DFT results

PbCdKCs (Ama2) | PET-OMat-S (machine-learned potential) (remark: without LO-TO splitting) | maximum zone-center phonon frequency (no LO-TO splitting): 146 cm⁻¹
SiSe2 (Ibam), at 4 GPa | SevenNet-l3i5+D3(BJ) (machine-learned potential) (remark: doubtful: it relaxed to a cell whose proportions differ from the given one's by over 8%; without LO-TO splitting) | maximum zone-center phonon frequency (no LO-TO splitting): 521 cm⁻¹; vs observed: SiSe2 (bulk chain structure of edge-sharing tetrahedra, Ibam) at ambient pressure: highest zone-centre phonon 515 cm⁻¹ (Raman)
MgBaS2 (Cmcm) | r2SCAN+rVV10 (remark: has imaginary modes; without LO-TO splitting) | maximum zone-center phonon frequency (no LO-TO splitting): 416 cm⁻¹
aurous iodide (AuI) (C2/m) | DFT-LDA (remark: without LO-TO splitting) | maximum zone-center phonon frequency (no LO-TO splitting): 181 cm⁻¹
ZnGe2O5 (C2/c) | SevenNet-0 (machine-learned potential) (remark: without LO-TO splitting) | maximum zone-center phonon frequency (no LO-TO splitting): 817 cm⁻¹
Tl2CdZnF6 (P4/mmm) | optB88-vdW (remark: without LO-TO splitting) | maximum zone-center phonon frequency (no LO-TO splitting): 505 cm⁻¹
AsNS2F6 (C2/m) | r2SCAN+D3(BJ) (remark: without LO-TO splitting) | maximum zone-center phonon frequency (no LO-TO splitting): 1553 cm⁻¹
Al2Si (P4/nmm) | GGA-PBEsol (remark: without LO-TO splitting) | maximum zone-center phonon frequency (no LO-TO splitting): 363 cm⁻¹
Hf4Cr3K2Si3O24 (C2) | r²SCAN (remark: without LO-TO splitting) | maximum zone-center phonon frequency (no LO-TO splitting): 1091 cm⁻¹
ZnNiCoZr (F-43m), +0.5% uniaxial strain along [111] | PET-OMat-S (machine-learned potential) (remark: without LO-TO splitting) | maximum zone-center phonon frequency (no LO-TO splitting): 222 cm⁻¹
AlNa3As2 (Ibam) | r²SCAN (remark: without LO-TO splitting) | maximum zone-center phonon frequency (no LO-TO splitting): 358 cm⁻¹
CaSF (C2/m) | PET-MAD-S 1.6 (machine-learned potential) (remark: without LO-TO splitting) | maximum zone-center phonon frequency (no LO-TO splitting): 473 cm⁻¹
RuTiSr3O7 (I4mm) | r²SCAN (remark: has imaginary modes; without LO-TO splitting) | maximum zone-center phonon frequency (no LO-TO splitting): 681 cm⁻¹
MgAu2SiSe2Te2 (C2) | PET-OMAD-S+D3(BJ) (machine-learned potential) (remark: without LO-TO splitting) | maximum zone-center phonon frequency (no LO-TO splitting): 398 cm⁻¹
Ga3Co2Mn (P4/mmm) | MACE-MPA-0 (machine-learned potential) (remark: without LO-TO splitting) | maximum zone-center phonon frequency (no LO-TO splitting): 223 cm⁻¹
ordered Ta0.75Nb0.25P (Imm2) | GGA-PBEsol (remark: without LO-TO splitting) | maximum zone-center phonon frequency (no LO-TO splitting): 409 cm⁻¹
InCoMn2 (F-43m) | GGA-PBEsol (remark: not the ground state; without LO-TO splitting) | maximum zone-center phonon frequency (no LO-TO splitting): 256 cm⁻¹
Zn2CuTeO6 (P21/c) | r²SCAN (remark: without LO-TO splitting) | maximum zone-center phonon frequency (no LO-TO splitting): 757 cm⁻¹
CoMoNbTi (Imm2) | PET-OMat-S (machine-learned potential) (remark: without LO-TO splitting) | maximum zone-center phonon frequency (no LO-TO splitting): 267 cm⁻¹
β-hafnium molybdate (C2/c) | HSE (remark: without LO-TO splitting) | maximum zone-center phonon frequency (no LO-TO splitting): 1073 cm⁻¹
chromium gallium carbide (Cr2GaC) (C2/m) | r²SCAN (remark: without LO-TO splitting) | maximum zone-center phonon frequency (no LO-TO splitting): 610 cm⁻¹
Cr2Ti2C3 (R3m) | MACE-MPA-0 (machine-learned potential) (remark: without LO-TO splitting) | maximum zone-center phonon frequency (no LO-TO splitting): 571 cm⁻¹
AmO2 (Fm-3m), +0.75% biaxial strain in the (001) plane | r²SCAN (remark: without LO-TO splitting) | maximum zone-center phonon frequency (no LO-TO splitting): 446 cm⁻¹
AlCa2SbO6 (C2/m) | Hartree-Fock+SOC (remark: without LO-TO splitting) | maximum zone-center phonon frequency (no LO-TO splitting): 904 cm⁻¹